First-principles data

| Compound | Symmetry | System | Theory | Remark | Calculated E_gap [eV] | measured |
|---|---|---|---|---|---|---|
| GaAlS2Se | Cm | uniaxial strain ∥ [010]: -1.2% | evGW@r²SCAN | - | 3.81 | - |
| orthorhombic BaF2 | Pnma | - | hybrid DFT (HSE06) | - | 9.12 | BaF2 (phase not stated): band gap 10.75 eV (4.2 K, direct, from n = 1, 2 exciton series extrapolation, exciton series in ε2) |
| VRe2O9 | Cmc21 | - | hybrid DFT (HSE06) | - | 3.27 | - |
| Ni2AuZn | P4/mmm | under an applied pressure of 5 GPa | hybrid DFT (HSE06) | doubtful: the cell isn't fully relaxed | 0.00 | - |
| Li5RuO6 | C2/m | - | hybrid DFT (HSE06) | - | 0.88 | - |
| SnSe2 | P42/nmc | - | r²SCAN+rVV10 | - | 0.62 | SnSe2 (trigonal, P-3m1): band gap 0.97 eV (indirect) |
| Cs2AgCl5 | I4mm | - | hybrid DFT (HSE06) | - | 1.04 | - |
| C20H10N2 | P-1 | at 2 GPa | GW (G0W0 from HSE06) | - | 2.28 | - |
| tetragonal SrTiO3 | I4/mcm | - | DD-r²SCANH with spin-orbit coupling | - | 3.81 | band gap 3.26 eV (perovskite, single crystal, 3 K, optical absorption) |
| SnPbGeTe3 | Cc | - | GW (G0W0 from PBEsol) | - | 0.47 | - |
| NaCeMgCl6 | P-31c | - | hybrid DFT (HSE06) | - | 4.86 | - |
| Cu3(PO4)2 | P21/c | - | hybrid DFT (HSE06) | - | 3.86 | - |
| NiAg7 | Fm-3m | - | DFT (LDA) | - | 0.00 | - |
| scheelite-type NaBiW2O8 | I-4 | - | hybrid DFT (HSE06) | - | 4.22 | NaBiW2O8 (alloy, I41/a): band gap 3.47 eV (optical absorption) |
| Cu3S2 | R32 | - | HSE03 | - | 0.00 | - |
| Mg2TiS4 | P-3m1 | - | DD-RSH-CAM | - | 2.91 | - |
| ZnPuF6·3H2O | C2/c | - | hybrid DFT (HSE06) | - | 3.97 | - |
| MgPdAu2 | I-4m2 | - | hybrid DFT (HSE06) | - | 0.00 | - |
| Ni4AlSi3 | P-6m2 | - | DFT (r2SCAN) | - | 0.00 | - |
| WMoRu2 | Pmmm | lattice fixed to that of WMoPt2 | hybrid DFT (HSE06) | - | 0.00 | - |
| TiCu4ZnIn2 | P4/mmm | - | DFT (r2SCAN) | - | 0.00 | - |
| AuIF6 | Immm | - | WC | - | 0.47 | - |
| GaSbO4 | I41md | - | DFT (r2SCAN) | - | 1.73 | - |
| Rb2VF5 | P4/mmm | - | hybrid DFT (HSE06) | - | 3.78 | - |